Simulation summary

r²SCAN gives a F-for-O substitution (F_O) (site 4 of 12) in BaI4O12Pd [P1] (8.33% F-doped) a calculated maximum gap around the Fermi energy of 0.864 eV and a calculated energy of the lowest unoccupied state relative to the highest occupied state of 0.864 eV. Measurements on undoped BaI4O12Pd (P1) find a band gap of 1.97 eV (UV-vis diffuse reflectance).